Crystal; Symmetry; System; Functional; Remark; Result; expt.
I4/mmm Mn2Au(103) on I41/amd YSi2(101); -; -; r²SCAN+rVV10; -; "ideal work of separation 2.44 J/m^2; minimum atom–atom distance between film and substrate 2.40 Å; work function of Mn2Au minus that of YSi2 1.07 eV"; -
GeSiSe3; P-31m; at 600 K; r²SCAN+rVV10; -; "median speed of heat-carrying phonons along the highest-κ direction 1.9 km s⁻¹; median heat-carrier lifetime in the most thermally conductive direction 5.9 ps"; -
Ca2Pt2ZnIn3; Cm; -; r2SCAN meta-GGA; -; "Pt 5d orbital occupancy per atom 9.2; Pt 5d-band center vs. EF (occupied states) -3.30 eV; Zn 3d orbital occupancy per atom 10; Zn 3d-band center vs. EF (occupied states) -7.19 eV; In 5s orbital occupancy per atom 1.3; In 5s-band center vs. EF (occupied states) -5.77 eV"; -
cobalt diphosphide; P2_1/c, No. 14; O(P) defect, crystallographic site 4e, x/a = 0.34, y/b = 0.63, z/c = 0.13; r²SCAN with HSE06 band edges; -; "zero-phonon transition energy for hole capture by the q = 0 defect 0.54 eV; lattice reorganization energy λ (h⁺ capture, initial q = 0) 0.14 eV; mean phonon energy ħω for hole capture at q = 0 32 meV; lower bound on the Huang–Rhys factor S for hole capture in charge state 0 4.3; classical activation energy for non-radiative capture of a hole by the defect with charge 0 0.29 eV; Eem (radiative h⁺ capture, initial charge 0) 0.40 eV"; -
V8Rh; I4/mmm; -; r2SCAN meta-GGA; -; "density ρ 7.13 g/cm³; formation energy ΔEcp relative to the most competing phases 2 meV/atom; cohesive energy (E_coh) 4.95 eV per atom; density of states at the Fermi level 1.14 per eV per atom"; -
Ba3In2NpO9; P-3m1, No. 164; -; r2SCAN meta-GGA; -; spacing between the uppermost valence band and the next one of like spin 0.00 eV; -
HfNb(PO4)3; R3c, No. 161; -; HSE06 hybrid DFT; -; computed band-gap energy 4.7 eV; -
SrCaSiO4; P21/m; Sb substituting for Si, 1 in 4; GW (G₀W₀@r²SCAN); doubtful; computed largest energy gap near the Fermi level 2.876 eV; -
Nd(HSeO3)(SeO3)·2H2O; P2_12_12_1, No. 19; -; r²SCAN+rVV10 shifted to the HSE06 gap; -; "refractive index n along [100] at λ = 589 nm 1.76; refractive index along the b axis at 589 nm 1.77; index of refraction for c-polarized light (589 nm) 1.75"; -
BaMn2PSb; I4mm, No. 107; ferromagnetic; DFT-LDA; -; "electronic DOS in a window of about ±0.4 eV centered on the Fermi energy 0.776 states/eV per atom; spin polarization around the Fermi energy -23.08 %; largest on-site spin moment 1.617 μB"; -
Ca3MoO6; P21/c; -; the Bethe-Salpeter equation (on r²SCAN's bands); -; "lowest singlet exciton binding energy from the Bethe–Salpeter equation 1.430 eV; ΔEST 415.9 meV; lowest bright exciton oscillator strength for optimally polarised light 0.3 per nm³; total oscillator strength of the lowest bright exciton 0.11 per nm³; splitting between the lowest singlet and the first non-dark singlet 430 meV; splitting between the lowest singlet and the lowest bright exciton 539 meV"; -
Y3ZnAl2; P4/mmm, No. 123; -; r2SCAN meta-GGA; -; "EFG tensor eigenvalue Vzz for Zn 1.77 ×10²¹ V/m²; EFG asymmetry parameter η at the Zn site 0.00; magnitude of the Zn quadrupole coupling constant 5.22 MHz; highest nuclear quadrupole resonance frequency of zinc 1.57 MHz; EFG tensor eigenvalue Vzz for Al -0.89 ×10²¹ V/m²; EFG asymmetry parameter η at the Al site 0.00"; -
Ba2RuCdN; P4/mmm, No. 123; -; r2SCAN meta-GGA; -; "C33 253.7 GPa; C44 22.67 GPa; VRH Poisson's ratio 0.291; longitudinal sound speed in the polycrystalline material 3.866 km s⁻¹; aggregate shear-wave velocity VS 2.099 km s⁻¹; elastic Debye temperature θD 235.2 K"; -
SrCaCuGe3; Fmmm, No. 69; -; r2SCAN meta-GGA; -; density of electronic states at εF 0.15 per eV per atom; -
Nb4Ir5Zn; P4/mmm, No. 123; -; r2SCAN meta-GGA; -; volume 15 Å³/atom; -
Zn2SnGeN4; Pmn21; at 600 K; r2SCAN meta-GGA; -; "ω at 50% κph accumulation 65 cm⁻¹; ω at 90% κph accumulation 145 cm⁻¹"; -
Y2TiTe4; C2/m; -; r²SCAN+rVV10; -; "hull distance 36 meV/atom; cohesive energy (E_coh) 4.78 eV per atom; density ρ 5.67 g/cm³; formation energy with SOC -1.396 eV per atom"; -
NbFeRh6; P4/mmm; -; r2SCAN meta-GGA; -; "Bader partial charge averaged over Nb sites 1.51 e; Bader partial charge averaged over Fe sites 0.79 e; Bader partial charge averaged over Rh sites -0.38 e"; -
Ba6SrCa2; Fmmm; -; r2SCAN meta-GGA; -; "magnitude of the Ca quadrupole coupling constant 0.101 MHz; highest nuclear quadrupole resonance frequency of calcium 0.020 MHz"; -
YScO3 (001)/InSb (110) junction; -; -; r²SCAN+rVV10; -; "ideal work of separation 0.642 J/m^2; minimum atom–atom distance between film and substrate 2.19 Å; interface dipole potential -0.841 eV"; -
Eu2Zn2SiGe; P-6m2, No. 187; 1:1 superlattice; DFT (PBEsol); -; formation energy per atom -0.6 eV per atom; -
CuAu-ordered CuAlSe2; P-4m2; +1.6% uniaxial strain along [110]; r²SCAN+D3(BJ); -; volume 21 Å³/atom; unstrained CuAlSe2 (I-42d): volume 21.54 Å³/atom (diffraction)
vanadium mononitride; R-3m, No. 166; -; r2SCAN meta-GGA; -; incompressibility 341 GPa; VN (Fm-3m): bulk modulus 267.7 GPa (film, from elastic constants measured by line-focus acoustic microscopy)
Pb4GeTeS4; R3m, No. 160; -; r²SCAN+rVV10; -; "density ρ 7.27 g/cm³; formation energy ΔEcp relative to the most competing phases 52 meV/atom; cohesive energy (E_coh) 3.65 eV per atom"; -